Calculated properties

## fcc Ir (Fm-3m), -0.75% uniaxial strain along [111]
r2SCAN meta-GGA results
mean density of states in a window of roughly ±0.2 eV centred on EF: 0.885 states/eV per atom
average vF: 8.125 10⁵ m/s
ħω_p (directional average): 10.81 eV
in-plane Drude plasma frequency: 10.81 eV
Drude ħω_p (c-axis component): 10.82 eV
(ρλ)_avg over directions: 3.730 10⁻¹⁶ Ω m²
experiment: Ir (Fm-3m): product of resistivity and mean free path = 3.8 10⁻¹⁶ Ω m² (film, 295 K, by Fuchs' model, Fuchs-Sondheimer fit of resistivity against thickness)

## Hf3Sb2 (R-3m)
r²SCAN+SOC results
mean density of states in a window of roughly ±0.2 eV centred on EF: 0.722 states/eV per atom

## Nb2Ru3Al (P4/mmm), (101) surface plane, t_film = 11.7 Å
optB86b-vdW results
mean density of states in a window of roughly ±0.2 eV centred on EF: 0.645 states/eV per atom

## Ta2W (I4/mmm), (001) surface plane, t_film = 9.8 Å
HSE06 hybrid DFT results
mean density of states in a window of roughly ±0.2 eV centred on EF: 0.371 states/eV per atom